Computed values

BaBiAs₂ (barium bismuth arsenide) (space group C2/m) | r2SCAN+rVV10 | V/N: 31 Å³/atom
MgZn₂O₃ (magnesium zinc oxide) (space group P3m1), +4.5% biaxial strain parallel to (0001) | DFT-PBEsol | V/N: 12 Å³/atom
Y-Rh-Pt compound Y₃RhPt₂ (space group Cmmm) | DFT-r2SCAN | V/N: 21 Å³/atom
zinc molybdate (space group C2/m) | DFT-r2SCAN | V/N: 13 Å³/atom; vs experimental value: ZnMoO4 (P-1): volume 14.27 Å³/atom (diffraction)
BaPtSi₃ (barium platinum silicide) (space group I4mm) | DFT-PBEsol | V/N: 19 Å³/atom
Nb-Be compound Nb₃Be₂ (space group P4/mbm) | DFT-r2SCAN | V/N: 14 Å³/atom
CsLiSnBr4Cl2 (space group C2) | DFT-PBEsol | V/N: 35 Å³/atom
Th₂SiGeSe₂ (space group Immm) | DFT-HSE06 | V/N: 24 Å³/atom
TaCl₃Br (space group C2/m) | r2SCAN+D3(BJ) | V/N: 26 Å³/atom
Li₂PaUO₆ (lithium protactinium uranium oxide) (space group R3̄) | DFT-r2SCAN | V/N: 13 Å³/atom
Ba₂Te₃O₁₀ (space group C2/m) | DFT-r2SCAN | V/N: 15 Å³/atom
La₄C₂N₅ (space group C2/m) | DFT-r2SCAN | V/N: 15 Å³/atom